Cd2SeSO8 in #6, biaxially strained by -1% in the (001) plane | DFT-PBE | CBM effective mass 0.41 m_0
c-boron phosphide, biaxially strained by +1.5% in the (110) plane | DFT-PBE | CBM effective mass 0.32 m_0; vs experiment: unstrained BP (zincblende, F-43m): electron mass = 0.67 m_e (300 K)
cadmium telluride (CdTe) | DFT-PBEsol | CBM effective mass 0.05 m_0; vs experiment: electron mass = 0.096 m_e (cubic)
ScAlGaN3 in #156 | DFT-PBE | CBM effective mass 0.48 m_0
rock-salt lead selenide in #225, under uniaxial strain of +3.6% in the [001] direction, other dimensions fixed | DFT-r2SCAN | CBM effective mass 0.15 m_0; vs experiment: unstrained PbSe (Fm-3m): electron mass = 0.07 m_e (300 K)
MgZnO2 in #115, biaxially strained by +1.6% in the (100) plane, cell otherwise fixed | DFT-r2SCAN | CBM effective mass 0.29 m_0
zinc-blende aluminum phosphide in #216, at 8 gigapascals | PBEsol+D3 | CBM effective mass 0.30 m_0
aluminum hydride (AlH3) in #167, at 20 gigapascals | LDA (VWN) | CBM effective mass 0.33 m_0
GeSi3 in #156, uniaxially strained by -1.5% along [0001] | DFT-r2SCAN | CBM effective mass 0.28 m_0
AlBAs2 in #115 | DFT-PBEsol (remark: doubtful) | CBM effective mass 0.40 m_0
gallium(III) sulfide (Ga2S3) in #167 | DFT (LDA) | CBM effective mass 0.08 m_0
HfPtS2Se2 in #10 | PBE+D3(BJ) (remark: doubtful) | CBM effective mass 0.44 m_0
chalcopyrite-type LiPN2, uniaxially strained by +2% along [100] | DFT-PBE | CBM effective mass 0.46 m_0
GaB2N2P in I-4m2, +3.6% biaxial strain in the (001) plane, other dimensions held | DFT-r2SCAN | CBM effective mass 0.43 m_0
In3AlO6 in Cm | DFT-PBEsol | CBM effective mass 0.19 m_0
zinc-blende ZnSe in F-43m, +0.75% biaxial strain in the (001) plane | AM05 | CBM effective mass 0.10 m_0; vs experiment: unstrained ZnSe (F-43m): electron mass = 0.13 m_e